composition & method & volume of the conventional unit cell [Å³] \\
\hline
NaAlP2O7 (P21/c, Z = 4, diffraction) & experiment & 481.1 \\
FePO4 (P3121, 18 atoms per cell, neutron powder diffraction) & experiment & 247.3 \\
Al(BMo)2 (Cmmm, 10 atoms per cell, powder XRD) & experiment & 112.2 \\
BaSiN2 (Cmce, Z = 8, 150 K, diffraction) & experiment & 483 \\